First-principles data

Crystal	Space group	Functional	Result	expt.
NaFeS2	C2/c	harmonic phonons (r2SCAN, with PBEsol+U's Born charges)	ω$_{upper}$/ω$_{lower}$ of the lowest phonon gap (r2SCAN, 1 if none) 1.24; r2SCAN zero-point vibrational energy 36.1 meV per atom; r2SCAN vibrational entropy at 298 K 132.4 J/(mol K); harmonic heat capacity C$_V$ at 298 K (r2SCAN) 90.8 J/(mol K)	-
zincblende iron mononitride (FeN)	F$\bar{4}$3m	PBEsol+DMFT	Sommerfeld coefficient γ 4.736 mJ/(mol K²)	-
Y$_3$AlVS$_7$	P6$_3$	DFT-r2SCAN	molar heat capacity at constant volume at 50 K 55 J/(mol K); molar heat capacity at constant volume at 100 K 148 J/(mol K); molar heat capacity at constant volume at 200 K 238 J/(mol K); molar heat capacity at constant volume at 298 K 268 J/(mol K); molar heat capacity at constant volume at 600 K 290 J/(mol K); molar heat capacity at constant volume at 1000 K 296 J/(mol K)	-
disodium tetrasulfide (NaS$_2$)	I$\bar{4}$2d	DFT-r2SCAN	entropy of lattice vibrations at 50 K 0.53 k_B per atom; entropy of lattice vibrations at 100 K 1.50 k_B per atom; entropy of lattice vibrations at 200 K 3.02 k_B per atom; entropy of lattice vibrations at 298 K 4.07 k_B per atom; entropy of lattice vibrations at 600 K 6.06 k_B per atom; entropy of lattice vibrations at 1000 K 7.57 k_B per atom	standard entropy = 20 cal/(mol K) (298 K)
Pd$_5$Bi$_4$	I4/m	DFT-r2SCAN	hull distance 71 meV per atom; E$_{coh}$ 3.51 eV/atom; DOS at the Fermi level 0.51 per eV per atom; bare Sommerfeld coefficient 10.80 mJ/(mol K²); calculated density 10.97 g/cm³; formation energy E$_f$ calculated with spin–orbit coupling (SOC) -0.164 eV/atom	-
dysprosium sesquioxide (Dy$_2$O$_3$)	P$\bar{3}$m1	DFT-r2SCAN	molar heat capacity at constant volume at 50 K 21.5 J/(mol K); molar heat capacity at constant volume at 100 K 48.5 J/(mol K); molar heat capacity at constant volume at 200 K 84.0 J/(mol K); molar heat capacity at constant volume at 298 K 101.5 J/(mol K); molar heat capacity at constant volume at 600 K 118.0 J/(mol K); molar heat capacity at constant volume at 1000 K 122.0 J/(mol K)	Dy2O3 (Ia-3): heat capacity = 116.3 J/(mol K) (298.15 K, evaluated compilation)
Cu$_4$GaGe	Imma	DFT-r2SCAN	hull distance 74 meV per atom; E$_{coh}$ 3.71 eV/atom; DOS at the Fermi level 0.19 per eV per atom; bare Sommerfeld coefficient 2.70 mJ/(mol K²); calculated density 8.53 g/cm³	-
BaPt2Au	R-3m	DFT-r2SCAN	hull distance 71 meV per atom; E$_{coh}$ 4.84 eV/atom; DOS at the Fermi level 0.52 per eV per atom; bare Sommerfeld coefficient 4.92 mJ/(mol K²); calculated density 11.82 g/cm³; formation energy E$_f$ calculated with spin–orbit coupling (SOC) -0.619 eV/atom	-